Within r2SCAN, Sc₄CoNi₂Pt [R3̄m] is found to have a shear elastic modulus of 58.0 GPa, an E-modulus of 149 GPa, a negative ratio of transverse to axial strain of 0.29, a crystallographic density Dx of 7.05 g/cm³, a modulus of hydrostatic compression of 117 GPa and an A^U of 0.02.

Measurements on La3Ni2O7 (Cmcm) find a bulk modulus of 143.6 GPa (bilayer Ruddlesden-Popper (2222), single crystal, high-pressure single-crystal XRD). Within r2SCAN+U, bilayer lanthanum nickelate [Cmcm] is found to have a shear elastic modulus of 65.7 GPa, an E-modulus of 173 GPa, a negative ratio of transverse to axial strain of 0.32, a crystallographic density Dx of 7.06 g/cm³, a modulus of hydrostatic compression of 155 GPa and an A^U of 0.12.